hexagonal C$_{2}$SbSc$_{3}$ (P6$_{3}$/mmc, hexagonal) by DFT-r2SCAN → resistivity–mean free path product along the worst axis 288 ×10⁻¹⁶ Ω m², spin polarization of the current 0.0 %
Au(001)/Li$_{2}$SiO$_{3}$(100) (lithium metasilicate structure) stack by r2SCAN+rVV10 (remark: this method failed a lab check: a work of adhesion's change between two substrates) → work of separation 0.50 J/m^2, work of adhesion W$_{ad}$ (at most 2γ_metal) 0.50 J/m^2, θ$_{c}$ 130 degrees
Mg6Ga5Bi (Cmmm) by DFT-r2SCAN → principal component of the electric field gradient at the bismuth site -22.1 ×10²¹ V/m², Bi quadrupolar asymmetry parameter η$_{Q}$ 0.69, abs(C$_{Q}$) for Bi 225 MHz, highest-frequency Bi NQR line 36.1 MHz
tetragonal Ba$_{2}$CaF$_{2}$O$_{2}$ (I4/mmm, tetragonal), (001) facet, F termination above Ba, from the bulk band edges by DFT-r2SCAN → CBM depth below vacuum 0.47 eV
orthorhombic Ge$_{4}$Ni$_{4}$Sc$_{2}$Zr (Immm, orthorhombic) by DFT-r2SCAN → ε″ (interband, 0.5 eV) 35, ε″ (interband, 0.75 eV) 25, ε″ (interband, 1 eV) 31, ε″ (interband, 1.25 eV) 29, ε″ (interband, 1.5 eV) 23, ε″ (interband, 2 eV) 20
amorphous Ge19Te43S38 by r2SCAN+rVV10 (remark: a learned potential made the glass; the alloy has partly unmixed) → density 4.28 g cm⁻³
orthorhombic RbCdCl$_{3}$ (rubidium cadmium trichloride) (Pnma, orthorhombic), In dopant on a Cd site by r2SCAN+rVV10 with HSE06 band edges (remark: further charges may be stable) → emission linewidth at 300 K for hole capture by the -1 charge state 0.60 eV
monoclinic AgCl$_{4}$MgTl (P2$_{1}$/m, monoclinic) by r2SCAN+rVV10 → band center ε_3p − E$_{VBM}$ of occupied Cl states -2.31 eV
trigonal KO$_{3}$RbSe (P-3m1, trigonal) by DFT-r2SCAN → principal component of the electric field gradient at the oxygen site 13.4 ×10²¹ V/m², O quadrupolar asymmetry parameter η$_{Q}$ 0.08, abs(C$_{Q}$) for O 8.29 MHz, highest-frequency O NQR line 2.48 MHz
Mo$_{2}$B(001) [I4/mcm] deposited on MgSe(100) [Fm-3m] by r2SCAN+rVV10 (remark: this method failed a lab check: work of separation) → work of separation 1.35 J/m^2
tetragonal RhZr$_{4}$ (I4/m, tetragonal) by DFT-r2SCAN → bare Drude plasma energy 4.27 eV, minimum Drude plasma frequency over polarization directions 3.79 eV, ħω of the lowest plasmon 12.76 eV, plasmonic figure of merit −ε′/ε″ at 633 nm 0.25, α$_{s}$ (opaque sample) 37 %, light transmittance τ$_{v}$ of a 10 nm layer 22 %
trigonal In$_{2}$Se$_{3}$ (diindium triselenide) (P-3m1, trigonal) by DFT-HSE06 → computed bandgap energy 0.61 eV [lab value: In2Se3 (phase not stated): band gap = 1.25 eV (298 K)]
cubic MoNbNiTa (F-43m, cubic) by RPA@r2SCAN → formation energy -0.05 eV atom⁻¹
LiLa2CuO2S2 (P-4m2), +1.6% biaxial strain in the (100) plane by DFT-PBEsol → energy relative to the unstrained structure 4.256 meV/atom, mean in-plane stress (negative in compression) 2.524 GPa
C4H14Ga2N2Se5 (C2/c) by r2SCAN+rVV10 shifted to the HSE06 gap → RI at 589 nm (along b) 2.08, index of refraction at 5° to the a-axis for a wavelength of 589 nm 2.08, refractive index at 589 nm for light polarized nearly perpendicular to the ab plane 2.29
rhombohedral Bi$_{3}$CmO$_{6}$ (R3, rhombohedral) by DFT-r2SCAN → electron effective mass m$_{n}$* (density of states) 3.5 m_0, conduction band effective density of states N$_{c}$ at 300 K 1.6e+20 cm⁻³, energy of the next same-spin conduction band above the lowest conduction band 0.43 eV, absolute energy difference between the majority- and minority-spin conduction band edges 0.01 eV, m$_{h}$* 1.5 m_0, hole DOS mass m$_{dh}$ 1.5 m_0
cubic IrAs$_{3}$ (iridium triarsenide) (Im-3, cubic), interstitial H by r2SCAN with HSE06 band edges → number of unpaired electrons (q = 0) 1, number of unpaired electrons (q = -1) 0.00
hexagonal Au$_{5}$Y$_{3}$ (P-62m, hexagonal) by DFT-r2SCAN → density of states at the Fermi level with spin-orbit coupling 0.42 per eV per atom
monoclinic O$_{9}$P$_{3}$Zn (Cc, monoclinic) by DFT-HSE06 → maximum magnitude of the atomic-sphere moment μ(O) 0.23 Bohr magnetons
Y$_{3}$Sc$_{2}$Al$_{3}$O$_{12}$ garnet by DFT-r2SCAN → electron effective mass m$_{n}$* (density of states) 0.97 m_0, conduction band effective density of states N$_{c}$ at 300 K 2.4e+19 cm⁻³, energy difference between the first and second conduction bands 0.16 eV, m$_{h}$* 3.6 m_0, hole DOS mass m$_{dh}$ 2.9 m_0, N$_{v}$ at 300 K 1.2e+20 cm⁻³
ErNi₂Ge₂ (#139) by DFT-r2SCAN → stiffness coefficient c$_{11}$ 217 GPa, stiffness coefficient c$_{12}$ 72.1 GPa, stiffness coefficient c$_{13}$ 105 GPa, stiffness coefficient c$_{33}$ 208 GPa, stiffness coefficient c$_{44}$ 56.0 GPa, stiffness coefficient c$_{66}$ 39.6 GPa
cubic Co$_{3}$O$_{4}$ (tricobalt tetraoxide) (Fd-3m, cubic) by PBE+D3 (remark: D3 may have made this false) → B$_{0}$ 215 GPa [lab value: bulk modulus = 190.5 GPa (polycrystal, 295 K, resonant ultrasound spectroscopy)]
tetragonal AuBr$_{4}$Rb$_{5}$ (I4/mmm, tetragonal) by r2SCAN+rVV10 → E above hull 27 meV/atom, cohesive energy E$_{c}$ 3.00 eV atom⁻¹, density 3.90 g cm⁻³, ΔH$_{f}$ (incl. SOC) -1.597 eV atom⁻¹
rhombohedral Co$_{2}$Fe$_{2}$Ge (R-3m, rhombohedral) by DFT-r2SCAN → B$_{0}$ 184 GPa
tetragonal Pd$_{4}$Pt$_{5}$Rh (P4/mmm, tetragonal) by DFT-r2SCAN (remark: metallic, and in good metals electrons carry most of the heat) → bulk modulus divided by modulus of rigidity 3.15, longitudinal sound velocity v$_{L}$ 4.40 km s⁻¹, shear-wave speed c$_{s}$ 2.08 km s⁻¹, Debye sound velocity v$_{D}$ 2.34 km s⁻¹, Debye characteristic temperature 282 K, κ$_{min}$ 0.78 W/m-K
monoclinic F$_{2}$Hg$_{2}$O$_{2}$Se (P2/c, monoclinic) by r2SCAN+rVV10 → hole effective mass m$_{h}$* at 21° to the [101] axis 0.87 m_0, hole effective mass m$_{h}$* at 11° to the [10−1] axis 3.5 m_0, hole effective mass along [010] 5.9 m_0
cubic COSc$_{6}$Zn$_{2}$ (Fm-3m, cubic) by DFT-r2SCAN → principal component of the electric field gradient at the scandium site -5.53 ×10²¹ V/m², Sc quadrupolar asymmetry parameter η$_{Q}$ 0.00, abs(C$_{Q}$) for Sc 29.4 MHz, highest-frequency Sc NQR line 6.31 MHz, principal component of the electric field gradient at the zinc site 0.00 ×10²¹ V/m², principal component of the electric field gradient at the carbon site 0.00 ×10²¹ V/m²
monoclinic Pd$_{2}$SeTe$_{2}$ (P2$_{1}$/m, monoclinic) by DFT-r2SCAN → stiffness coefficient c$_{44}$ 32.0 GPa, stiffness coefficient c$_{55}$ 14.7 GPa, stiffness coefficient c$_{66}$ 13.7 GPa, stiffness coefficient c$_{15}$ 2.8 GPa, stiffness coefficient c$_{25}$ -1.2 GPa, stiffness coefficient c$_{35}$ 6.2 GPa
Pm-3m TmAu(110) on Pna21 ZnGeN2(010) by r2SCAN+rVV10 with HSE06 band edges (remark: this method failed a lab check: a barrier's change between two metals on one substrate; 4f levels left out) → Schottky barrier to the conduction band 1.41 eV, Schottky barrier to the valence band 1.85 eV
WC-type zirconium monosulfide, (11-20) facet by r2SCAN+rVV10 → surface energy 2.09 J/m^2
monoclinic Cs$_{3}$LiS$_{6}$U$_{2}$ (C2/m, monoclinic) by r2SCAN+rVV10 → m(U) 1.94 Bohr magnetons
Zr2Ni3P3 (Pnma) by DFT-r2SCAN → density 6.74 g cm⁻³, energy relative to the most stable decomposition products -16 meV/atom, cohesive energy E$_{c}$ 5.57 eV atom⁻¹, density of states at the Fermi energy 0.47 per eV per atom